{"compound": "crystalline WC on a HfO2 substrate, with 4.5 O/nm² at the interface", "method": "r²SCAN with HSE06 band edges", "remark": "a learned potential made the glass; doubtful", "barrier height Φ_Bp [eV]": 2.829}
{"compound": "C2H6N10", "space_group": "P-1, no. 2", "method": "r²SCAN+rVV10", "formation energy [eV/atom]": 0.09}
{"compound": "Hf5Mn4Ir", "space_group": "P4/mmm, no. 123", "method": "r²SCAN + SOC", "magnetocrystalline anisotropy coefficient [MJ/m³]": 0.60, "magnetocrystalline energy [meV per magnetic atom]": 0.31}
{"compound": "Cu2WTe4", "space_group": "I-42m", "method": "r²SCAN+rVV10 and r²SCAN", "phonon frequency ω of the mode with the highest Raman intensity [cm-1]": 192, "integrated intensity of the strongest Raman line as a percentage of the total": 49, "differential Raman cross section per unit volume of the strongest line [×10⁻⁹ per cm per sr]": 28000, "Raman efficiency (total) [×10⁻⁹ per cm per sr]": 56000, "directionally averaged high-frequency permittivity": 10.55}
{"compound": "C5H8LiNO4", "space_group": "P1, no. 1", "system": "electrons as charge carriers", "method": "r²SCAN + SOC", "remark": "The electrons are so heavy that they may hop rather than move in bands, which the calculation assumes", "maximum power factor per unit relaxation time (PF/τ) at 300 K [×10¹⁰ W/(m K² s)]": 5.4, "maximum power factor per unit relaxation time (PF/τ) at 600 K [×10¹⁰ W/(m K² s)]": 6.1, "maximum power factor per unit relaxation time (PF/τ) at 900 K [×10¹⁰ W/(m K² s)]": 6.0}
{"compound": "Co3Pt", "space_group": "I4/mmm, no. 139", "method": "EAM (force field)", "G_Hill [GPa]": 54.17, "E_Hill [GPa]": 148.8, "c11 [GPa]": 232.8, "c12 [GPa]": 174.9, "c13 [GPa]": 179.3, "c33 [GPa]": 226.0}
{"compound": "In2B2NSb3", "space_group": "P3m1", "method": "PBEsol", "formation energy [eV/atom]": 0.30}
{"compound": "SrEuIr4Ge4", "space_group": "Cmmm, no. 65", "method": "MACE-MPA-0 (machine-learned potential)", "G_Hill [GPa]": 54.96, "E_Hill [GPa]": 137.4, "ν_H": 0.250, "longitudinal wave velocity of the polycrystalline aggregate [km/s]": 3.841, "speed of sound (shear waves, polycrystal) [km/s]": 2.218, "Debye temperature derived from elastic moduli [K]": 273.3}
{"compound": "Cr6InSi", "space_group": "Pm-3, no. 200", "system": "(001) biaxial strain, ε = +2%", "method": "r2SCAN", "remark": "doubtful", "total energy per atom referenced to zero strain [meV atom⁻¹]": 10.68}
{"compound": "NaAm3Ti2Sb2O14", "space_group": "C2/m", "method": "r2SCAN", "E above hull [meV atom⁻¹]": 0.0, "cohesive energy (E_coh) [eV/atom]": 5.59, "crystallographic density D_x [g/cm3]": 7.91, "formation energy with SOC [eV/atom]": -2.778}
{"compound": "monoclinic ZrO2", "space_group": "P2_1/c, no. 14", "system": "titanium–nitrogen defect pair (TiZr–NO)", "method": "r2SCAN", "remark": "N_O–Ti_Zr(+5) may not be converged", "metastable charge-state transition level (6+/5+) referenced to the VBM [eV]": -0.80}
{"compound": "Ti2MnPdSb2", "space_group": "R3m, no. 160", "method": "r2SCAN", "largest spin magnetic moment in an atom-centered sphere [μ_B]": 2.56}
{"compound": "BaPd2InSn", "space_group": "P4/nmm, no. 129", "method": "r2SCAN", "crystallographic density D_x [g/cm3]": 7.87, "E_compound − E_competing phases [meV atom⁻¹]": 6, "cohesive energy (E_coh) [eV/atom]": 3.90, "density of states at the Fermi energy [per eV per atom]": 0.64}
{"compound": "La8RuAl2", "space_group": "C2/m, no. 12", "method": "r2SCAN", "elastic tensor component C11 [GPa]": 61.4, "elastic tensor component C12 [GPa]": 29.1, "elastic tensor component C13 [GPa]": 29.5, "elastic tensor component C22 [GPa]": 65.6, "elastic tensor component C23 [GPa]": 29.8, "elastic tensor component C33 [GPa]": 73.4}
{"compound": "La2AlSi", "space_group": "Pmc2_1, no. 26", "method": "MACE-MPA-0 (machine-learned potential)", "G_Hill [GPa]": 30.35, "E_Hill [GPa]": 75.17, "ν_H": 0.238, "longitudinal wave velocity of the polycrystalline aggregate [km/s]": 4.159, "speed of sound (shear waves, polycrystal) [km/s]": 2.438, "Debye temperature derived from elastic moduli [K]": 268.0}
{"compound": "SrMgPd2In4", "space_group": "Amm2", "method": "r2SCAN", "L* (CIELAB colour)": 82, "redness (a*)": 0.00, "CIE b*": 3, "chroma C*": 3}
{"compound": "MgBeO2", "space_group": "Pna2_1, no. 33", "system": "oxygen-site chlorine (ClO), crystallographic site 4a located at 0.11, 0.15, 0.43", "method": "HSE06", "charge-state transition level (+/0) referenced to the VBM [eV]": 6.43, "charge-state transition level (+/0) under the CBM [eV]": 0.12}
{"compound": "Hg3BeTe4", "space_group": "P-43m, no. 215", "method": "phonons at Γ and the response to a field (r²SCAN+rVV10)", "ε_static as supplied to AMSET": 18.8, "effective POP energy [meV]": 12}
{"compound": "C10H14N8NiO2", "space_group": "C2/m, no. 12", "method": "r²SCAN+rVV10", "crystallographic density D_x [g/cm3]": 1.60}
{"compound": "Nb2Co2Ga", "space_group": "Immm, no. 71", "method": "r2SCAN", "net spin moment [μ_B/atom]": 0.00}
{"compound": "Ba8AgAu3", "space_group": "R-3m, no. 166", "method": "r²SCAN+rVV10", "single-layer strain on separation from the parent crystal [%]": 0.9, "bulk interlayer spacing [Å]": 7.41, "shortest interlayer contact [Å]": 4.67}
{"compound": "Zr5Ga2Sb", "space_group": "Fmmm, no. 69", "system": "neutral antisite zirconium on the gallium sublattice (ZrGa), 32-atom simulation cell", "method": "HSE06", "average DOS within approximately ±0.4 eV of the Fermi level [states/eV per atom]": 0.710}
{"compound": "F-43m SiC(110) on F-43m AlP(110)", "method": "r²SCAN+rVV10 with HSE06 band edges", "VBO (SiC relative to AlP) [eV]": -0.31, "CBO (SiC relative to AlP) [eV]": -0.35}
{"compound": "WMnB2", "space_group": "Amm2, no. 38", "method": "r2SCAN", "formation energy [eV/atom]": -0.44}
{"compound": "Ti6FeZn", "space_group": "I4/mmm, no. 139", "method": "r2SCAN", "remark": "metallic, and in good metals electrons carry most of the heat", "B/G ratio": 2.12, "speed of longitudinal sound waves [km/s]": 5.55, "transverse elastic wave velocity v_t [km/s]": 2.98, "mean acoustic wave velocity [km/s]": 3.33, "Debye temperature [K]": 395, "minimum phonon thermal conductivity [W/mK]": 1.0}
{"compound": "ScNi2RuC", "space_group": "P4/mmm, no. 123", "method": "r2SCAN", "mean Sc Bader volume [Å3]": 9.9, "mean Ni Bader volume [Å3]": 12.5, "mean Ru Bader volume [Å3]": 16.9, "mean C Bader volume [Å3]": 8.2}
{"compound": "ordered CdSn0.5Si0.5P2", "space_group": "I-4, no. 82", "system": "tin-site manganese (MnSn), growth conditions giving the lowest defect formation energy", "method": "r²SCAN with HSE06 band edges", "remark": "further charges may be stable", "defect formation energy at the valence band maximum (q = -1) [eV]": 1.97, "defect formation energy at the valence band maximum (q = -2) [eV]": 3.09}
{"compound": "C2H6MnO6P2", "space_group": "P-1, no. 2", "method": "r²SCAN+rVV10", "maximum phonon frequency [cm-1]": 3099, "DOS-weighted average phonon frequency ω_av [cm-1]": 928, "equivalent Debye temperature for the first phonon frequency moment [K]": 1781, "maximum phonon gap width Δω_max [cm-1]": 1426, "zero-point energy (ZPE) [meV atom⁻¹]": 172.6, "specific heat capacity at constant volume c_V (T = 298 K) [kJ/(kg K)]": 0.820}
{"compound": "lanarkite (Pb2O(SO4))", "method": "r2SCAN", "mean atomic volume [Å3/atom]": 15.7, "observed": "volume = 15.39 Å³/atom (diffraction)"}
{"compound": "BaB2ZrO6", "space_group": "R-3", "method": "r²SCANh", "calculated electronic band gap [eV]": 5.83}
{"compound": "CuGeO3", "space_group": "P2_1/c, no. 14", "method": "r2SCAN", "r.m.s. amplitude of vibration of copper parallel to the a axis at 298 K [Å]": 0.069, "b-axis RMS displacement of Cu at 298 K [Å]": 0.084, "root-mean-square displacement of copper along the c axis at 298 K [Å]": 0.072, "r.m.s. amplitude of vibration of germanium parallel to the a axis at 298 K [Å]": 0.057, "b-axis RMS displacement of Ge at 298 K [Å]": 0.060, "root-mean-square displacement of germanium along the c axis at 298 K [Å]": 0.056}
{"compound": "Fe5Ge", "space_group": "Cmmm, no. 65", "method": "r2SCAN", "ε″ (interband, 0.5 eV)": 67, "ε″ (interband, 0.75 eV)": 52, "ε″ (interband, 1 eV)": 36, "ε″ (interband, 1.25 eV)": 26, "ε″ (interband, 1.5 eV)": 23, "ε″ (interband, 2 eV)": 17}